Tl2Cu2SnS4 [Ibam] / r2SCANh / calculated band gap 1.09 eV; vs measured: band gap 1.4 eV (powder)